orthorhombic GeSe
functional: r2SCAN+rVV10, harmonic
ratio of the frequencies just above and just below the lowest phonon gap in r2SCAN (1 for a gapless spectrum): 1.31
r2SCAN zero-point vibrational energy: 25.0 meV/atom
r2SCAN vibrational entropy at 298 K: 79.8 J/(mol K)
experiment: standard entropy 78.241 J/(mol K) (298 K)

MoTi2Mg (space group P4/mmm)
functional: PBEsol+DMFT
γ: 10.052 mJ/(mol K²)

Ga3CuZr3 (space group C2/m)
functional: r2SCAN meta-GGA
energy above hull (E_hull): 13 meV/atom
atomisation energy per atom: 4.83 eV/atom
density of states at the Fermi energy: 0.53 per eV per atom
γ_band: 8.75 mJ/(mol K²)
calculated density: 7.19 g/cm^3

Sn6CuSc2 (space group Cmmm)
functional: r2SCAN meta-GGA
energy above hull (E_hull): 76 meV/atom
atomisation energy per atom: 3.79 eV/atom
density of states at the Fermi energy: 0.32 per eV per atom
γ_band: 6.75 mJ/(mol K²)
calculated density: 6.95 g/cm^3
ΔHf (incl. SOC): -0.283 eV/atom

Ti6TaNb2 (space group Ibam)
functional: r2SCAN meta-GGA
energy above hull (E_hull): 67 meV/atom
atomisation energy per atom: 5.37 eV/atom
density of states at the Fermi energy: 0.99 per eV per atom
γ_band: 20.88 mJ/(mol K²)
calculated density: 6.82 g/cm^3
ΔHf (incl. SOC): 0.064 eV/atom

Sn2Rh3La (space group P6/mmm)
functional: r2SCAN meta-GGA
energy above hull (E_hull): 56 meV/atom
atomisation energy per atom: 5.17 eV/atom
density of states at the Fermi energy: 0.42 per eV per atom
γ_band: 5.94 mJ/(mol K²)
calculated density: 9.44 g/cm^3
ΔHf (incl. SOC): -0.704 eV/atom

Hf8Sc7NdN16 (space group R-3m), element: Nd
functional: r2SCAN, harmonic
ratio of the frequencies just above and just below the lowest phonon gap in r2SCAN (1 for a gapless spectrum): 1.22
r2SCAN zero-point vibrational energy: 64.0 meV/atom
r2SCAN vibrational entropy at 298 K: 605 J/(mol K)
Nd phonon band center from r2SCAN: 181 cm-1
mean force constant of Nd (r2SCAN): 318 N/m
RMS displacement of Nd along one axis at 0 K (r2SCAN): 0.0268 angstrom

In2Ru (space group P4/mmm)
functional: PBEsol+DMFT
γ: 3.432 mJ/(mol K²)

NbSn2S3Te2Se (space group Cm)
functional: PBEsol+DMFT
γ: 9.243 mJ/(mol K²)

Rh8MnY3 (space group R3m)
functional: r2SCAN meta-GGA
energy above hull (E_hull): 37 meV/atom
atomisation energy per atom: 5.55 eV/atom
density of states at the Fermi energy: 0.57 per eV per atom
γ_band: 16.0 mJ/(mol K²)
calculated density: 9.28 g/cm^3

Si0.57B0.43O1.37N0.28 glass
functional: r2SCAN+rVV10
remark: a learned potential made the glass
vibrational contribution to the entropy at 300 K: 1.52 k_B per atom
zero-point vibrational energy (ZPVE): 117 meV/atom

Ca6IrZn (space group Amm2)
functional: r2SCAN meta-GGA
energy above hull (E_hull): 22 meV/atom
atomisation energy per atom: 2.86 eV/atom
density of states at the Fermi energy: 0.67 per eV per atom
γ_band: 12.56 mJ/(mol K²)
calculated density: 3.26 g/cm^3
ΔHf (incl. SOC): -0.206 eV/atom

Al2CaSrSi2N6 (space group P1)
functional: r2SCAN meta-GGA
heat capacity at 50 K and constant volume: 19 J/(mol K)
heat capacity at 100 K and constant volume: 62 J/(mol K)
heat capacity at 200 K and constant volume: 140 J/(mol K)
heat capacity at 298 K and constant volume: 194 J/(mol K)
heat capacity at 600 K and constant volume: 262 J/(mol K)
heat capacity at 1000 K and constant volume: 284 J/(mol K)

WOs3 (space group P63/mmc)
functional: PBEsol, quasi-harmonic to first order, at constant pressure, with the electrons' part, if any
isobaric heat capacity Cp at 300 K (PBEsol): 98.0 J/(mol K)

amorphous Ti88Si12 oxide
functional: r2SCAN+rVV10
remark: a learned potential made the glass
vibrational contribution to the entropy at 300 K: 2.00 k_B per atom
zero-point vibrational energy (ZPVE): 78.5 meV/atom

CoNi2 (space group P-3m1)
functional: r2SCAN meta-GGA
energy above hull (E_hull): 19 meV/atom
atomisation energy per atom: 4.68 eV/atom
density of states at the Fermi energy: 0.98 per eV per atom
γ_band: 6.93 mJ/(mol K²)
calculated density: 9.23 g/cm^3

Zn3PtNi2La3 (space group P-62m)
functional: r2SCAN meta-GGA
energy above hull (E_hull): 54 meV/atom
atomisation energy per atom: 4.00 eV/atom
density of states at the Fermi energy: 0.71 per eV per atom
γ_band: 15.12 mJ/(mol K²)
calculated density: 8.36 g/cm^3
ΔHf (incl. SOC): -0.527 eV/atom

TiHfSi2As2 (space group P4mm)
functional: r2SCAN meta-GGA
energy above hull (E_hull): 45 meV/atom
atomisation energy per atom: 5.05 eV/atom
density of states at the Fermi energy: 0.31 per eV per atom
γ_band: 4.44 mJ/(mol K²)
calculated density: 7.17 g/cm^3
ΔHf (incl. SOC): -0.692 eV/atom

Ca6Ag2AuN (space group P21/c)
functional: r2SCAN meta-GGA
energy above hull (E_hull): 60 meV/atom
atomisation energy per atom: 3.17 eV/atom
density of states at the Fermi energy: 0.30 per eV per atom
γ_band: 7.1 mJ/(mol K²)
calculated density: 4.14 g/cm^3
ΔHf (incl. SOC): -0.529 eV/atom

GaTiB (space group P-6m2)
functional: PBEsol+DMFT
γ: 0.837 mJ/(mol K²)

NiInSn (space group Ima2), on the lattice of AgInSn
functional: PBEsol+DMFT
γ: 6.843 mJ/(mol K²)

cubic perovskite VCaO3, in the SrVO3 lattice
functional: PBEsol+DMFT
γ: 7.985 mJ/(mol K²)
experiment: VCaO3 (Pnma): Sommerfeld coefficient 9.25 mJ/(mol K²) (below 20 K, by heat-pulse calorimetry, on a polycrystal)

Ni2CoSe4 (010) (space group C2/m), film 5.4 angstroms in thickness
functional: PBEsol+DMFT
γ: 6.125 mJ/(mol K²)

ordered Sr0.5Ca0.5Ag3 (space group Pmm2)
functional: r2SCAN meta-GGA
energy above hull (E_hull): 62 meV/atom
atomisation energy per atom: 2.81 eV/atom
density of states at the Fermi energy: 0.36 per eV per atom
γ_band: 3.40 mJ/(mol K²)
calculated density: 7.07 g/cm^3